Computed values

At the r²SCAN+rVV10 level, orthorhombic HfSe2Cl12 (Fdd2) shows a shortest Se–Cl bond length of 2.18 Å and a shortest Hf–Cl bond length of 2.45 Å. At the r²SCAN+rVV10 shifted to the HSE06 gap level, triclinic C36H34CoN2O6 (P-1) shows a direct absorption onset at α = 1 μm⁻¹ of 2.89 eV, a calculated excess of the optical onset over the energy gap of 0.24 eV, a direct absorption onset at α = 10 μm⁻¹ of 3.59 eV, a direct-transition absorption coefficient α(589 nm) of 0.00 per μm and a limiting efficiency of a 0.5-micrometre-thick solar cell based on the direct absorption spectrum of 3.4 %. According to r2SCAN, orthorhombic Ca5SiO12As2 (P2_12_12_1) has a ⟨q_Bader⟩(Ca) of 1.64 e, a ⟨q_Bader⟩(Si) of 3.29 e, a ⟨q_Bader⟩(As) of 2.79 e and a ⟨q_Bader⟩(O) of -1.42 e. According to r²SCAN+rVV10 with HSE06 band edges, a gallium-site vacancy in monoclinic GaCsSe3 (P2_1/c) (in the growth that favours it most) (remark: further charges may be stable) has a formation energy at the VBM for charge state +1 of 0.45 eV, a formation energy at the VBM for charge state 0 of 1.27 eV and a formation energy at the VBM for charge state -1 of 2.13 eV. According to r²SCAN+rVV10, monoclinic NpSe3 (P2_1/m) has a bulk modulus B0 of 32 GPa. According to r²SCAN with HSE06 band edges, Mn on Cu's site in Cu2SiS3 (Cmc21) (in the growth that favours it most) (remark: further charges may be stable) has a formation energy at the VBM for charge state 0 of 1.51 eV. At the BEEF-vdW level, monoclinic Al4WTi3 (C2) shows a mean atomic volume of 15.9 Å^3/atom. At the PBEsol level, trigonal Al2Zn2MgBa (P-3m1) shows a lowest q = 0 optical phonon frequency ν_opt (minus sign if imaginary) of 70.96 cm^-1, a 300 K lattice-scattering resistivity in the basal plane of 26.43 uOhm cm, a phonon contribution to the c-axis resistivity at 300 K of 42.94 uOhm cm, an electron-phonon interaction constant lambda of 0.496 and an electron mean free path λ (300 K) of 6.387 nm. At the BLYP level, orthorhombic InYBa2Se5 (Cmc2_1) shows a heat of formation of -1.71 eV atom⁻¹. According to r²SCAN+rVV10, triclinic RuZn2Cl8 (P-1) has an in-plane effective electron mass m*e,∥ of 7.1 mₑ, an electron effective mass for density of states calculations of 9.2 mₑ, a conduction band effective density of states Nc at 300 K of 7e+20 cm⁻³, a ΔE to next CB (same spin) of 0.17 eV, an effective hole mass of 3.9 mₑ and an in-plane effective mass of holes of 2.6 mₑ. According to HSE06, Ba3Fe2InO8 (P-3m1) has a calculated minimum vertical gap between the valence and conduction bands of 0.29 eV. According to r²SCAN+U and HSE06, monoclinic CeB4O8H2Cl (Cc) has a peak electromechanical coupling k² of the shear thickness mode of 1.4 %, a highest transverse thin-film piezoelectric coefficient e31,f of 0.22 C/m2 and a maximum energy harvesting figure of merit of 0.69 GPa. According to r²SCAN+rVV10, monoclinic Mg2Te3 (C2/c) has a one-dimensional r.m.s. amplitude of vibration of magnesium atoms at 0 K of 0.067 Å and a one-dimensional r.m.s. amplitude of vibration of tellurium atoms at 0 K of 0.043 Å. At the r²SCAN+U level, triclinic CoAgF3 (P-1) shows a mean Bader basin volume V_Bader of Ag of 19.2 Å^3, a mean Bader basin volume V_Bader of Co of 9.2 Å^3 and a mean Bader basin volume V_Bader of F of 13.6 Å^3. According to r2SCAN, an orthorhombic PtLa2C(1 1 0) slab (Cmcm) has an E_surf of 0.81 J m-2. At the r2SCAN level, SrTi(BO3)2 (R-3) shows a one-dimensional r.m.s. amplitude of vibration of strontium atoms at 298 K of 0.094 Å, a one-dimensional r.m.s. amplitude of vibration of titanium atoms at 298 K of 0.070 Å, a one-dimensional r.m.s. amplitude of vibration of boron atoms at 298 K of 0.076 Å and a one-dimensional r.m.s. amplitude of vibration of oxygen atoms at 298 K of 0.092 Å. At the r2SCAN level, hexagonal Al5Mg (P-6m2) shows a heat of formation of 0.06 eV atom⁻¹. According to PET-OMat-S (machine-learned potential), monoclinic In3Y2LaSe6 (C2/c) has a heat of formation of -1.34 eV atom⁻¹. At the r2SCAN level, tetragonal Pt9HfSc2 (P4/mmm) shows an imaginary dielectric function ε2 (interband only) at 0.5 eV of 15, an imaginary dielectric function ε2 (interband only) at 0.75 eV of 23, an imaginary dielectric function ε2 (interband only) at 1 eV of 17, an imaginary dielectric function ε2 (interband only) at 1.25 eV of 19, an imaginary dielectric function ε2 (interband only) at 1.5 eV of 19 and an imaginary dielectric function ε2 (interband only) at 2 eV of 34. According to r2SCAN, hexagonal chromium(III) nitride (P-6m2) has a modulus of rigidity of 192 GPa, an elastic modulus (E) of 451 GPa, a Poisson's coefficient ν of 0.17, a mass per unit volume of 6.46 g/cm^3, a bulk modulus of elasticity of 224 GPa and a universal anisotropy index A^U of 0.45. In experiments on CrN (Fm-3m), the Young's modulus is 400 GPa (298 K) and the Poisson's ratio is 0.22 (film). In experiments on CrN (NaCl type, Fm-3m), the density is 6.1 g/cm³ (X-ray density, X-ray powder diffraction). In experiments on CrN (Pnma), the bulk modulus is 262 GPa (powder, 295 K, synchrotron XRD in a diamond-anvil cell). At the r2SCAN level, orthorhombic Ru18Ni6Ca9K2P24 (Cmm2) shows a mean atomic volume of 17.0 Å^3/atom. At the r²SCAN+rVV10 level, KCuTeSe3 (P21/m) shows a plasma frequency ωp of 0.99 eV, a √⟨v_F²⟩ of 2.30 ×10⁵ m/s, a ρλ of 151 ×10⁻¹⁶ Ω m², a minimum plasma energy ħω_p of 0.20 eV, a maximum plasma frequency of 1.57 eV and a ρλ product along the best axis of 61.0 ×10⁻¹⁶ Ω m². According to r2SCAN, trigonal AlInSrF6 (P312) (remark: signs depend on the cell's orientation) has a d22 coefficient for second-harmonic generation of 1.26 pm/V. According to r²SCAN+U, a triclinic MnBaP2O7(0 0 1) slab (P-1) (BaO termination above PO2, from the bulk band edges) has an E_vac − E_CBM of 0.79 eV.